According to r²SCAN with spin–orbit coupling, p-type transport in BaH$_{2}$TeO$_{2}$F$_{4}$ (Pmn2$_{1}$, orthorhombic) (remark: The holes are so heavy that they may hop rather than move in bands, which the calculation assumes) has a highest power factor over relaxation time (300 K) of 7.2 ×10¹⁰ W/(m K² s), a highest power factor over relaxation time (600 K) of 7.3 ×10¹⁰ W/(m K² s) and a highest power factor over relaxation time (900 K) of 6.3 ×10¹⁰ W/(m K² s). At the r2SCAN level, the Hf-Ru-Zn compound HfRuZn$_{11}$ (C2/m, monoclinic) shows a plasma frequency of 3.84 eV, a rms Fermi velocity of 4.77 ×10⁵ m/s, a resistivity times mean free path of 17.0 ×10⁻¹⁶ Ω m², a lowest plasma frequency of 3.50 eV, a highest plasma frequency of 4.31 eV and a resistivity times mean free path along best axis of 13.6 ×10⁻¹⁶ Ω m². At the r2SCAN level, yttrium scandium silver oxide (Y$_{2}$ScAgO) (P4/mmm, tetragonal) shows a resistivity times mean free path along worst axis of 20.6 ×10⁻¹⁶ Ω m². At the r²SCAN+rVV10 level, barium lead iodide (BaPbI) (R$\bar{3}$m, rhombohedral) shows a calculated band gap of 0.00 eV. According to r2SCAN, PtNiBa2N (P4/mmm, tetragonal) has a field gradient Vzz (Ba) of 21.3 ×10²¹ V/m², a field gradient's asymmetry (Ba) of 0.96, a quadrupole coupling size (Ba) of 122 MHz, a highest NQR line (Ba) of 69.4 MHz, a field gradient Vzz (Ni) of -3.12 ×10²¹ V/m² and a field gradient's asymmetry (Ni) of 0.00. According to r2SCAN, a neutral Al vacancy in In3AlN4 (Cm) (Al-rich) has a unrelaxed formation energy of 11.35 eV. At the r2SCAN level, schafarzikite-type ZnSb$_{2}$O$_{4}$ shows a highest phonon frequency of 740 cm-1, a mean phonon frequency of 306 cm-1, a Debye temperature of the mean phonon frequency of 587 K, a widest phonon gap of 52 cm-1, a zero point energy of 56.9 meV/atom and an isochoric specific heat at 298 K of 0.377 J/(g K). According to HSE06, gallium aluminum nitride (GaAl$_{7}$N$_{8}$) (Cm, monoclinic) has a volume of 10.5 Å³/atom. According to r²SCAN+rVV10, amorphous Hf59Al41 oxynitride with 49% N (remark: a learned potential made the glass) has a density of 7.82 g/cm³. At the r²SCAN+U level, NiSeO$_{3}$ (Pnma, orthorhombic) shows a vibrational free energy (50 K) of 67 meV/atom, a vibrational free energy (100 K) of 66 meV/atom, a vibrational free energy (200 K) of 58 meV/atom, a vibrational free energy (298 K) of 42 meV/atom, a vibrational free energy (600 K) of -43 meV/atom and a vibrational free energy (1000 K) of -210 meV/atom. At the r²SCAN+rVV10 level, C$_{6}$H$_{6}$AgNO$_{3}$S (P2$_{1}$/c, monoclinic) shows an elastic constant (C44) of 7.1 GPa, an elastic constant (C55) of 11.2 GPa, an elastic constant (C66) of 8.3 GPa, an elastic constant (C15) of 9.4 GPa, an elastic constant (C25) of -1.0 GPa and an elastic constant (C35) of 2.7 GPa. According to PET-OMat-S (machine-learned potential), EuMn2As2 (P-3m1) (remark: not the ground state) has a lowest optical phonon at the zone centre (negative if imaginary) of 109.4 cm⁻¹. At the r2SCAN level, the Ag-Ga-Al compound Ag$_{3}$Ga$_{2}$Al$_{2}$ (C2/m, monoclinic) shows an interband ε2 (3 eV) of 14 and an interband ε2 (5 eV) of 3.5. According to HSE06, Cs$_{2}$UO$_{2}$Br$_{4}$ (P2$_{1}$/c, monoclinic) has an electronic permittivity of 2.95, a refractive index of 1.72, a birefringence of 0.085, a reflectance below the gap of 0.070 and an electronic polarisability of 27.7 Å³ per formula unit. At the r2SCAN level, KGdCuO3 (C2/m) shows an energy above hull of 0.0 meV/atom, a cohesive energy of 5.11 eV/atom and a density of 5.93 g/cm³. At the r2SCAN level, AlVO4 (Fd-3m) shows an electron effective mass of 2.87 m_e. Measurements on Y3Fe5O12 (Ia-3d) find a formation enthalpy of -4980 kJ/mol (cubic garnet, powder, 298 K, oxide melt drop solution calorimetry). According to r²SCAN+U, yttrium iron oxide (Y$_{3}$Fe$_{5}$O$_{12}$) (Ia$\bar{3}$d, cubic) has a formation energy of -2.58 eV/atom. According to HISS, γ'-MoC (on the lattice of MoN) has a lowest optical phonon at the zone centre (negative if imaginary) of 168.4 cm⁻¹. At the HSE06 with spin–orbit coupling level, the interface of ZnO with Zn$_{0.875}$Mg$_{0.125}$O, pseudomorphic on ZnO(10$\bar{1}$0) (remark: this method failed a lab check: barrier for holes) shows a hole barrier from the first layer into the second of 0.105 eV. According to HSE06, calcium cadmium zinc telluride (CaCd$_{2}$ZnTe$_{4}$) (R3m, rhombohedral) has a density of 4.877 g/cm³, a mean distance to the nearest neighbour of 2.801 Å, a lattice constant a of 4.622 Å, a lattice constant c of 46.42 Å and a mean distance from the Te site to its 4 nearest neighbours of 2.859 Å. According to r²SCAN+U+rVV10 shifted to the HSE06 gap, Mn3In2F8 (C2/m) has a refractive index at 589 nm (nearly perpendicular to the bc plane) of 1.69, a refractive index at 589 nm (at 7° from c) of 1.79 and a refractive index at 589 nm (along b) of 1.82. At the HSE06 level, melt-quenched amorphous Al$_{0.52}$Sc$_{0.27}$Mg$_{0.21}$O$_{x}$ (remark: a learned potential made the glass) shows a calculated gap with tail states of 5.189 eV. According to r²SCAN+rVV10, C$_{7}$H$_{6}$Br$_{2}$N$_{4}$Zn (P2$_{1}$/c, monoclinic) has a mean Bader basin volume (Zn) of 12.8 Å³, a mean Bader basin volume (C) of 9.9 Å³, a mean Bader basin volume (N) of 13.2 Å³, a mean Bader basin volume (H) of 6.0 Å³ and a mean Bader basin volume (Br) of 40.4 Å³. At the r2SCAN level, barium tin molybdenum oxide (Ba$_{2}$SnMo$_{2}$O$_{10}$) (P$\bar{1}$, triclinic) (no spin) shows a calculated band gap of 3.69 eV. According to r²SCAN+rVV10, Fr2NaYbCl6 (Fm-3m) has a field gradient Vzz (Cl) of 4.43 ×10²¹ V/m², a field gradient's asymmetry (Cl) of 0.15, a quadrupole coupling size (Cl) of 8.75 MHz and a highest NQR line (Cl) of 4.39 MHz. At the HSE06 level, Mo on In's site in amorphous In2O3 (remark: this method failed its lab check; a learned potential made the glass; often metastable) shows a standard deviation over sites of the transition level above valence band (+2/+1) of 0.23 eV. According to r²SCAN with HSE06 band edges, Br on S's site in K2ZnSb(SH)S3 (P-1) (site 2i at 0.01 0.8 0.29) has a transition level above valence band (+1/0) of 1.99 eV, a transition level below conduction band (+1/0) of 1.70 eV, a transition level above valence band (0/-1) of 2.34 eV and a transition level below conduction band (0/-1) of 1.35 eV. At the r2SCAN level, hafnium iridium gallium germanide (Hf$_{3}$Ir$_{3}$GaGe$_{2}$) (P$\bar{6}$2m, hexagonal) shows a states at the Fermi level per eV per atom of its element (Hf 5d) of 0.46, a states at the Fermi level per eV per atom of its element (Ir 5d) of 0.32, a states at the Fermi level per eV per atom of its element (Ga 4s) of 0.006, a states at the Fermi level per eV per atom of its element (Ga 4p) of 0.17, a states at the Fermi level per eV per atom of its element (Ge 4s) of 0.012 and a states at the Fermi level per eV per atom of its element (Ge 4p) of 0.079. According to r²SCAN with HSE06 band edges, interstitial As in As2O5 (P212121) has a transition level above valence band (+1/0) of 3.70 eV and a transition level below conduction band (+1/0) of 0.07 eV. According to r²SCAN with spin–orbit coupling, copper scandium sulfide (Cu$_{3}$ScS$_{3}$) (R$\bar{3}$, rhombohedral) (remark: The undoped crystal's own electrons and holes change the coefficient by 10 μV/K or more up to 10¹⁸ per cm³ at 900 K, and the second set's often at heavier doping and lower temperature too. Those values hang on the gap, and on giving electrons and holes the same relaxation time. r2SCAN usually makes a gap too narrow. HSE06 gives these bands a gap of 1.95 eV) has a undoped Seebeck coefficient (a, 600 K) of 416 μV/K, a undoped Seebeck coefficient (a, 900 K) of 344 μV/K, a undoped Seebeck coefficient (c, 600 K) of 28 μV/K and a undoped Seebeck coefficient (c, 900 K) of 143 μV/K. According to HSE06, CsAg2IBr2 (P21/m) has a calculated least direct gap of 3.13 eV, a calculated band gap with spin-orbit coupling of 2.98 eV and a calculated least direct gap with spin-orbit coupling of 2.98 eV. At the r2SCAN level, Rb$_{2}$SnBrI$_{3}$ (Immm, orthorhombic) shows an electron effective mass of 0.14 m_e.